Task: estimate the HSE06 result for C9H8MnO6 (P21).
Answer: calculated electronic band gap 3.91 eV

Task: estimate the r²SCAN+rVV10 result for InAlNbSe5 (P63mc).
Answer: calculated electronic band gap 0.00 eV

Q: What does GW (G0W0 from r²SCAN) give for Sr3Al3N5 (P-1)?
A: The calculated electronic band gap is 3.78 eV.

Task: estimate the HSE06 result for ordered PbS0.75Te0.25 (C2/m) (uniaxial strain ε = +1.5% along [100]).
Answer: calculated electronic band gap 0.89 eV

Q: What does HSE06 give for RuGe (Pm-3m)?
A: The calculated electronic band gap is 0.00 eV.
In the lab, RuGe (B20 cubic, P213) shows a band gap of 0.15 eV (ceramic, electrical resistivity).

Q: What does HSE06 give for LiNbTeSe (P63mc)?
A: The calculated electronic band gap is 0.91 eV.

Task: estimate the r²SCAN+U+rVV10 result for Fe2AuCl6 (C2).
Answer: calculated electronic band gap 1.20 eV

Task: estimate the WC result for ZrMnPt2 (P4/mmm).
Answer: calculated electronic band gap 0.00 eV